First-principles data

Calculations on C12H19N3O4 [Pc] with r²SCAN+rVV10 shifted to the HSE06 gap yield an absorption threshold for vertical transitions at α = 1 μm⁻¹ of 2.88 eV, a calculated optical absorption onset relative to E<sub>g</sub> of 0.08 eV, an absorption threshold for vertical transitions at α = 10 μm⁻¹ of 2.88 eV, an α at 589 nm (direct transitions only) of 0.00 per μm and an ideal PCE at 0.5 μm absorber thickness (direct transitions only) of 4.5 %. Calculations on MgAg<sub>5</sub> [No. 12] with r2SCAN meta-GGA yield a Drude plasma energy ħΩ_p of 8.30 eV, a root-mean-square Fermi velocity of 13.0 ×10⁵ m/s, a ρ<sub>0λ</sub> product of 9.59 ×10⁻¹⁶ Ω m², a lowest plasma frequency ω<sub>p</sub> of 8.05 eV, a highest plasma frequency ω<sub>p</sub> in any direction of 8.50 eV and a resistivity scaling figure of merit ρλ for the best axis of 9.17 ×10⁻¹⁶ Ω m². With r2SCAN meta-GGA, we obtain for AgGa5Se8 [C2] a 4d-projected electron count per Ag site in the occupied bands of 9.8, a band center ε_4d − E<sub>VBM</sub> of occupied Ag states of -3.08 eV, a 4s-projected electron count per Ga site in the occupied bands of 1.0, a band center ε_4s − E<sub>VBM</sub> of occupied Ga states of -7.41 eV, a 4p-projected electron count per Ga site in the occupied bands of 1.7 and a 4p-projected electron count per Se site in the occupied bands of 4.5. With r2SCAN meta-GGA, we obtain for FeRh<sub>14</sub>Zn [No. 38] a V/N of 14 A^3/atom. Calculations on LuAsSe [No. 62] with r2SCAN meta-GGA yield an ε′(633 nm) of 1.4 and an imaginary permittivity ε″ at 633 nm of 13. With r2SCAN meta-GGA, we obtain for Sr<sub>5</sub>Ga<sub>2</sub>Bi [No. 140] a Drude plasma energy ħΩ_p of 1.67 eV, a root-mean-square Fermi velocity of 3.20 ×10⁵ m/s, a ρ<sub>0λ</sub> product of 61.9 ×10⁻¹⁶ Ω m², a lowest plasma frequency ω<sub>p</sub> of 1.44 eV, a highest plasma frequency ω<sub>p</sub> in any direction of 1.77 eV and a resistivity scaling figure of merit ρλ for the best axis of 53.4 ×10⁻¹⁶ Ω m². Calculations on PbLa10S16 [P-4] (carriers: electrons) with HSE06 with spin-orbit coupling where it matters, over all directions yield a CBM effective mass of 0.85 mₑ. Calculations on Y<sub>3</sub>Fe<sub>6</sub>Al<sub>2</sub> [No. 229] with r2SCAN meta-GGA yield a magnetic polarization J of 0.83 T and a DOS spin polarization at E<sub>F</sub> of -54 %. Calculations on HgN<sub>2</sub>Br<sub>2</sub> [No. 12] with r²SCAN+rVV10 yield a V/N of 27 A^3/atom. Calculations on FeB<sub>2</sub> [No. 194] with r2SCAN meta-GGA yield an absorptive part of the interband relative permittivity at 3 eV of 19 and an absorptive part of the interband relative permittivity at 5 eV of 8.8. Calculations on C6H6NO5P [Fdd2] with HSE06 hybrid DFT yield a calculated band-gap energy of 4.7 eV. With r2SCAN meta-GGA, we obtain for Ti3Si2N6 [R-3m] an E<sub>f</sub> of -1.6 eV/atom. With DFT (PBEsol), we obtain for BaS<sub>2</sub> [No. 15] an a-axis lattice constant of 9.106 Å, a unit-cell parameter b of 4.720 Å, a unit-cell edge length c of 8.980 Å, a crystallographic density D<sub>x</sub> of 3.914 g/cm3, a mean NN distance of 2.455 Å and a lattice parameter β (conventional cell) of 117.6 deg. Measurements on BaS2 (C2/c) find a = 9.299, b = 4.736, c = 8.993 Å (diffraction, on the paper's own axes) and a density of 3.84 g/cm³ (YbS2 type, single crystal, X-ray density, X-ray diffraction). With r2SCAN meta-GGA, we obtain for Cu<sub>3</sub>Zn<sub>2</sub>Ga [No. 65] an EFG tensor eigenvalue V<sub>zz</sub> for Zn of -0.53 ×10²¹ V/m², a (V<sub>xx</sub> − V<sub>yy</sub>)/V<sub>zz</sub> at the Zn site of 0.15, a magnitude of the Zn quadrupole coupling constant of 1.55 MHz, a highest pure quadrupole resonance frequency of zinc of 0.464 MHz, an EFG tensor eigenvalue V<sub>zz</sub> for Ga of 1.83 ×10²¹ V/m² and a (V<sub>xx</sub> − V<sub>yy</sub>)/V<sub>zz</sub> at the Ga site of 0.13. With r²SCAN+rVV10 and HSE06, we obtain for RhS<sub>2</sub>O<sub>6</sub>F<sub>2</sub> [No. 2] a strongest infrared line wavenumber of 1136 cm⁻¹, an integrated IR intensity (strongest peak) of 2347 km/mol, a total IR intensity of 6096 km/mol and an ω<sub>LO</sub>,max of 1351 cm⁻¹. Calculations on a self-trapped hole (STH) in orthorhombic GeSe with r²SCAN+rVV10 (remark: no self-trapped carrier was found) yield an energy gain of the trapped state over the delocalized state of 0.00 eV. With r²SCAN+rVV10 shifted to the HSE06 gap, we obtain for C22H15NOS [P-1] a calculated optical absorption onset relative to E<sub>g</sub> of 0.07 eV, an absorption threshold for vertical transitions at α = 10 μm⁻¹ of 2.77 eV, an α at 589 nm (direct transitions only) of 0.00 per μm and an ideal PCE at 0.5 μm absorber thickness (direct transitions only) of 7.9 %. Calculations on a slab model of the (010) surface of ZrRuIn (t<sub>film</sub> ≈ 12 Å, surface ∥ parent {001}_tet, Zn replacing the outermost In) with HSE12s yield a WF of 2.9 eV. With r²SCAN+rVV10, we obtain for glassy 49.6B<sub>2</sub>O<sub>3</sub>-37.4SiO<sub>2</sub>-13Y<sub>2</sub>O<sub>3</sub> (mol%) (remark: a learned potential made the glass) an average B Born effective charge Z* of 2.30 e, an average O Born effective charge Z* of -1.69 e, an average Si Born effective charge Z* of 3.29 e and an average Y Born effective charge Z* of 3.60 e. With r²SCAN+rVV10, we obtain for Cs<sub>3</sub>ScSe<sub>3</sub> [No. 12] a V/N of 41 A^3/atom. Calculations on MgTiPt<sub>14</sub> [No. 123] with r2SCAN meta-GGA yield an E<sub>f</sub> of -0.4 eV/atom. With r2SCAN meta-GGA, we obtain for CoAuSnSe<sub>3</sub> [No. 63] an EFG tensor eigenvalue V<sub>zz</sub> for Co of 2.03 ×10²¹ V/m², a (V<sub>xx</sub> − V<sub>yy</sub>)/V<sub>zz</sub> at the Co site of 0.43, a magnitude of the Co quadrupole coupling constant of 20.6 MHz, a highest pure quadrupole resonance frequency of cobalt of 4.32 MHz, an EFG tensor eigenvalue V<sub>zz</sub> for Sn of -12.9 ×10²¹ V/m² and a (V<sub>xx</sub> − V<sub>yy</sub>)/V<sub>zz</sub> at the Sn site of 0.93. With r²SCAN+U, we obtain for Mn<sub>2</sub>ZrSnO<sub>6</sub> [No. 146] a CBM effective mass of 0.40 mₑ. With r2SCAN meta-GGA, we obtain for LaNiAs [I41md] a closest Ni–As contact distance of 2.38 Å and a closest La–Ni contact distance of 3.13 Å.